Computed values

compound  space group  system  expt.  method  remark  result
FePtSb₆  C2/m  -  -  r2SCAN+rVV10  -  mean electron mass 0.30 m_e
MoPt₂Se₄Te₂  C2/m  -  -  optPBE-vdW  -  energy of formation -0.23 eV/atom
Mn3SbTe3  P63/m  -  -  r2SCAN+rVV10  -  log moment slope with log volume 0.47
RaAu₂Cl₆  Immm  -  -  GGA-PBEsol  -  bulk modulus 32 GPa
Li₂LuYO₄  I4̄m2  -  -  PBE0  -  energy of formation -3.03 eV/atom
V2H  C222  -  -  HSE  -  volume 9.5 Å³/atom
1L-WS₂ contacted by ZrTe₂  -  -  -  r2SCAN+rVV10 with HSE06 band edges  this method failed a lab check: a barrier's change between two contacts, against spectra  electron barrier 1.167 eV; hole barrier 0.90 eV
TiVC₂  P6̄m2  -  -  GGA-PBEsol  -  energy of formation -0.50 eV/atom
Y3NbO7  C2221  -  -  r²SCAN  -  bulk modulus 147 GPa
Be(H₂PO₂)₂(001)  P4₁2₁2  terminated by H over P, from the bulk band edges  -  r2SCAN+rVV10  -  surface ionization energy 6.55 eV
GaTaO₄  I4₁md  -  -  LDA  -  mean electron mass 0.81 m_e
amorphous Al75Ba20Si5 oxide  -  -  -  r2SCAN+rVV10  a learned potential made the glass  density 3.592 g/cm³; Young's modulus 91.084 GPa; mean coordination of the cations 4.912; mean bond length 2.102 Å; formation energy -3.233 eV/atom
Pb₂ReF₈  P1̄  -  -  r2SCAN+rVV10  -  mean Bader basin volume (Pb) 20.8 Å³; mean Bader basin volume (Re) 11.3 Å³; mean Bader basin volume (F) 12.7 Å³
SrIr₃Ge₇  R3̄c  -  -  r²SCAN  -  interband ε2 (3 eV) 19; interband ε2 (5 eV) 15
alpha-PbO  P4/nmm  -2% uniaxial strain along [110]  unstrained PbO (P4/nmm): band gap = 1.94 eV (300 K, optical absorption)  LDA (VWN)  -  calculated band gap 1.11 eV
Ca₂MnF₆  P4₂/mnm  -  -  r2SCAN+U shifted to the HSE06 gap  -  refractive index at 589 nm (across c) 1.44; refractive index at 589 nm (along c) 1.46